Computed values

2H-aluminium nitride, (Ga_Al + O_N) complex by HSE06 -> net spin moment (charge +1) 0 μB, net spin moment (charge -1) 0 μB
Tm3HfN4 (Cmmm) by r2SCAN -> volume 13.0 Å³ per atom
Li2CuTaSe4 (#111) by r2SCAN+rVV10 -> electrons per atom (filled shells, Cu 3d) 9.7, band centre from the valence band top (filled shells, Cu 3d) -1.70 eV, electrons per atom (filled shells, Ta 5d) 3.9, electrons per atom (filled shells, Se 4p) 4.7, band centre from the valence band top (filled shells, Se 4p) -2.26 eV
Sr2Cu2SbAs (#187) by r2SCAN -> colour CIELAB (L*) 76, colour CIELAB (a*) -3, colour CIELAB (b*) 3, colour CIELAB (C*) 4
NaAg4Br5 (#139), ε_biax = -1.6% in the (001) plane by r2SCAN -> energy relative to the unstrained cell 2.674 meV/atom, mean in-plane stress, positive in tension -1.147 GPa
Ti2Mo5 (#166) by r2SCAN -> width of hyperbolic range 0.00 eV, mean interband ε2 from 800 to 2500 nm 59
(1 0 0)-oriented CsCl-type CoBe surface by r2SCAN -> adsorption energy of Cl by r2SCAN -1.977 eV
YSc2Ag3 (#123) by r2SCAN -> width of hyperbolic range 0.00 eV, mean interband ε2 from 800 to 2500 nm 25
non-crystalline aluminum magnesium hafnium silicon oxynitride (Mg/(Al+Mg+Hf+Si) = 0.27, Hf/(Al+Mg+Hf+Si) = 0.05, Si/(Al+Mg+Hf+Si) = 0.05, N/(N+O) = 0.29) by r2SCAN+rVV10 (remark: a learned potential made the glass) -> density 3.425 g/cm³, Young's modulus 160.467 GPa, mean coordination of the cations 4.355, mean bond length 1.907 Å, formation energy -2.573 eV/atom
La2GeMoO8 (#82) by r2SCAN -> elastic constant (C16) -32.0 GPa
SrPbHg2F8 (I-4m2) by r2SCAN -> theoretical least direct gap 3.39 eV, theoretical band gap with spin-orbit coupling 2.71 eV
Cs2RbPtO2 (#58) by r2SCAN+rVV10 -> mean electron mass 11.00 electron masses
YMnGe (#62) by r2SCAN -> volume 20.0 Å³ per atom [lab value: volume = 19.69 Å³/atom (diffraction)]
Zn2GeSiAs4 (#121) by r2SCAN (remark: may be too low, without LO-TO splitting) -> highest phonon frequency 406 cm-1
DyCoGa5 (#123) by r2SCAN -> electrons per atom (filled shells, Dy 5d) 2.6, band centre from the Fermi level (filled shells, Dy 5d) -3.05 eV, electrons per atom (filled shells, Co 3d) 8.0, band centre from the Fermi level (filled shells, Co 3d) -1.83 eV, electrons per atom (filled shells, Ga 4s) 1.1, band centre from the Fermi level (filled shells, Ga 4s) -6.63 eV
Mg2Pd5Al (#55), point defect Cd_Mg, on 1 of 8 sublattice sites by HSE06 -> substitution energy 0.98 eV